Computed values

formula; symmetry; theory; result; measured
Tc2K4NCl9; P4/mmm; r²SCAN; "largest local moment 0.72 μB; magnetization 0.00 T; energy of the lowest non-ferromagnetic order relative to the ferromagnetic state -58 meV per magnetic atom"; -
MoNaF4; C2/c; r²SCAN; "density 4.10 g/cm^3; energy relative to the most stable decomposition products 20 meV/atom; cohesive energy (E_coh) 4.44 eV per atom"; -
NpCuFrTe3; Cmmm; r²SCAN+rVV10; "largest local moment 3.28 μB; magnetization 0.00 T; energy of the lowest non-ferromagnetic order relative to the ferromagnetic state -1 meV per magnetic atom"; -
Cr(OH)F2·H2O; P21; r²SCAN+U+rVV10; V/N 9 A^3/atom; -
Re2Cd2O9; P1; r²SCAN; heat of formation -1.6 eV per atom; -
cubic InN; -; GGA-PBE; V/N 16 A^3/atom; InN (P63mc): volume = 15.39 Å³/atom (diffraction)
RbCsO; F-43m; r²SCAN+rVV10; theoretical direct gap Eg^dir 2.38 eV; -
LaCeNp2O6; Pm; r²SCAN; "density 8.96 g/cm^3; energy relative to the most stable decomposition products 25 meV/atom; cohesive energy (E_coh) 6.88 eV per atom"; -